composition, source, unit cell volume [Å³]
"BiI3O9 (P21/c, 52 atoms per cell, diffraction)", experimental, 799.3
"Mg (P63/mmc, 2 atoms per cell, 298 K, phase in as-cast Y-containing Mg-Ni-Cu alloy, XRD Rietveld refinement)", experimental, 46.47
"CdY (CsCl type, Pm-3m, 2 atoms per cell, 298 K)", experimental, 51.44
"DyInAu2 (Heusler type, Fm-3m, 16 atoms per cell, 298 K, cubic cell doubled relative to CsCl cell)", experimental, 326.4